Calculations on C2/m CuAl(11-2) on P42/nmc ZrO2(100) with r2SCAN+rVV10 (remark: this method failed a lab check: work of separation) yield a work of separation of 1.61 J/m².
Calculations on the Si(i) defect in sinoite (disilicon dinitride oxide) with HSE06 yield a transition level above valence band (0/-1) of 4.79 eV, a transition level below conduction band (0/-1) of 1.80 eV, a transition level above valence band (-1/-2) of 4.88 eV and a transition level below conduction band (-1/-2) of 1.71 eV.
Calculations on tin vacancy hopping in eta-AuSn4 (Ccce, no. 68) (path: the easiest) with r2SCAN on a learned potential's paths yield a migration barrier of 0.20 eV.
Calculations on K2CuO2 (Immm, no. 71) with r2SCAN+U yield a density of 3.79 g/cm³ and an energy above competing phases of 45 meV/atom.
Calculations on K2LiGdH6 (Fm-3m, no. 225) with r2SCAN+U ΔSCF, scaled to measurement (remark: in a strongly distorted host) yield an estimated energy of Ce³⁺'s lowest 4f-5d absorption of 2.30 eV.
With r2SCAN, we obtain for Sr4Mg3Rh2 (C2/m) an interband ε2 (3 eV) of 7.0 and an interband ε2 (5 eV) of 2.4.
With r2SCAN, we obtain for Y5NbN6 (C2/m, no. 12) a reflectance (450 nm) of 23 %, a reflectance (550 nm) of 11 %, a reflectance (633 nm) of 15 % and a reflectance (650 nm) of 16 %.
With HISS, we obtain for Pd3Au (I4/mmm, no. 139) (remark: doubtful: it relaxed to a cell whose proportions differ from the given one's by over 8%) a lowest optical phonon at the zone centre (negative if imaginary) of 117.3 cm⁻¹.
With r2SCAN, we obtain for ordered Sn0.25Si0.75 (R3m, no. 160) a volume of 23.5 Å³/atom.
Calculations on C15H10ClFO (P-1, no. 2) with r2SCAN+rVV10 yield an electron effective mass of 7.80 m_e.
With r2SCAN, we obtain for Ni4InSb12 (Im-3, no. 204) a states at the Fermi level of 0.54 per eV per atom.
Calculations on P42/nmc HgI2(001) on P-1 Ca2V2O7(100) with r2SCAN+rVV10 yield a work of separation of 0.217 J/m², a shortest distance across of 3.06 Å and an interface dipole of -0.100 eV.
Calculations on electrons in K2ZrSi3O9 (P63/m) with HSE06 + SOC yield a highest power factor over relaxation time (with a coefficient of at least 100 microvolt per K, 300 K) of 3.5 ×10¹⁰ W/(m K² s) and a highest power factor over relaxation time (with a coefficient of at least 100 microvolt per K, 600 K) of 10 ×10¹⁰ W/(m K² s).
With r2SCAN+U, we obtain for Cr4V2O9 (P-3c1, no. 165) (calculated at 600 K) a lattice thermal conductivity within one 100 nm grain (a) of 6.8 W/(m K), a lattice thermal conductivity within one 100 nm grain (b) of 6.8 W/(m K) and a lattice thermal conductivity within one 100 nm grain (c) of 6.5 W/(m K).
With HSE06, we obtain for Sm2PuN4 (Pbam, no. 55) (remark: 4f levels left out) a computed band gap of 2.03 eV.
Calculations on PtCuAl (Ama2, no. 40) with EAM (force field) yield a shear modulus (Hill average) of 30.65 GPa, a Young's modulus (Hill average) of 85.36 GPa, a Poisson's ratio (Hill average) of 0.393, a longitudinal speed of sound in a polycrystal of 3.871 km/s, a transverse speed of sound in a polycrystal of 1.628 km/s and an elastic Debye temperature of 229.2 K.
With PBEsol, we obtain for LiCo2GaO4 (I-42m, no. 121) (remark: not the ground state) a bulk modulus of 116 GPa.
Calculations on V5FeRu4 (P4/mmm, no. 123) with r2SCAN + SOC yield a spin magnetisation of 0.10 T.
Calculations on orthorhombic iodine with HSE06+D3 yield a computed smallest direct gap of 2.180 eV and a hole mass (harmonic mean over directions) of 0.366 m_e. In the lab, it shows a band gap of 1.3 eV.
With r2SCAN, we obtain for ScCo5Ga7 (Imm2, no. 44) an elastic constant (C44) of 72.5 GPa, an elastic constant (C55) of 64.6 GPa and an elastic constant (C66) of 68.4 GPa.
Calculations on Ca2Rh2Si (C2/c, no. 15) with r2SCAN yield a mean interband ε2 from 800 to 2500 nm of 26.
Calculations on Mg5MoRh6 (Immm) with r2SCAN yield a permittivity at 633 nm (ε1) of 1.9 and a permittivity at 633 nm (ε2) of 28.
Calculations on NiCrSb2 (P63/mmc, no. 194) with HSE06 (remark: not the ground state; without LO-TO splitting) yield a highest zone-center phonon of 220 cm-1.
Calculations on Sr6ZnIn (I4/mmm) with r2SCAN yield a shear modulus of 12.3 GPa, a Young's modulus of 30.0 GPa, a Poisson ratio of 0.22, a density of 3.36 g/cm³, a hydrostatic bulk modulus of 17.6 GPa and a universal anisotropy index of 0.25.